r²SCAN+D3 gives MgF2·5H2O (space group P-1) a computed electronic band gap of 6.23 eV.
HSE06 gives thallium indium disulfide (space group P63/mmc) a computed electronic band gap of 1.22 eV. Experiment gives TlInS2 (C2/c) a band gap of 2.2 eV (indirect).
HSE06 predicts that cesium tetrafluoroaurate (space group P4/mbm) has a computed electronic band gap of 4.80 eV.
DD-r²SCANH with spin-orbit coupling gives Al2UO6 (space group P-31m) a computed electronic band gap of 3.44 eV.
HSE06@PBE predicts that YTaS4 (space group P2/c) has a computed electronic band gap of 1.98 eV.
r²SCAN gives AlGa2B3N6 (010) (space group Cm) (slab thickness = 8.6 Å) (remark: doubtful: the cells may differ in a second way, such as a distortion that only some of them made, so their differences needn't come from the stated change) a computed electronic band gap of 2.50 eV.
r²SCAN predicts that Na2OsSbO6 (space group P-1) has a computed electronic band gap of 0.74 eV.
r²SCAN gives Y2Pt (space group Pnma) (treated as non-magnetic) a computed electronic band gap of 0.00 eV.
r²SCAN+rVV10 predicts that K8Li8Cd3S11 (space group P3m1) has a computed electronic band gap of 2.08 eV.
HSE06@PBE predicts that CsKI2 (space group P4/mmm) has a computed electronic band gap of 4.70 eV.
LDA gives rock-salt SrTe (space group Fm-3m) (+1.2% biaxial strain in the (110) plane) a computed electronic band gap of 1.78 eV. Experimentally, unstrained SrTe (Fm-3m) has a smallest direct gap of 3.6 eV (optical spectroscopy).
DD-r²SCANH with spin-orbit coupling gives NaInSnTe4 (space group I-4) a computed electronic band gap of 1.87 eV.
HSE06 predicts that KSi2BO6 (space group R3) has a computed electronic band gap of 6.50 eV.
DD-r²SCANH with spin-orbit coupling gives SrCl2·2H2O (space group C2/c) a computed electronic band gap of 8.67 eV.
r²SCAN predicts that LaB2O4Cl (space group P-1) (under 8 GPa) has a computed electronic band gap of 5.70 eV.
HSE06+D3 predicts that cadmium thiogallate (space group P-42m) has a computed electronic band gap of 3.00 eV. As measured, CdGa2S4 (I-4) has a band gap of 3.4 eV (indirect, optical absorption).
HSE06 predicts that BeAlBO4 (space group I212121) has a computed electronic band gap of 7.91 eV.
HSE06@PBE predicts that GaAl2P2Sb (space group I-4m2) has a computed electronic band gap of 1.61 eV.
r²SCAN predicts that Li2Mg2S3 (space group R-3m) has a computed electronic band gap of 4.15 eV.
PW91 gives a nanosheet of Cr3Se4 (ε = +2% along the shortest lattice translation, zero transverse strain) a computed electronic band gap of 0.00 eV.
an optimally tuned hybrid with spin-orbit coupling gives LiSrSb (space group P63/mmc) a computed electronic band gap of 1.44 eV.
HSE03 gives zinc-blende InP (space group F-43m) (+2.4% uniaxial strain along [111], other dimensions held) a computed electronic band gap of 1.07 eV. Experiment gives unstrained InP (sphalerite, F-43m) a band gap of 1.3 eV.
LDA gives ZrMoNb2N4 (space group P-6m2) a computed electronic band gap of 0.00 eV.
r²SCAN predicts that Ir2ZrGa (space group Fm-3m) has a computed electronic band gap of 0.00 eV.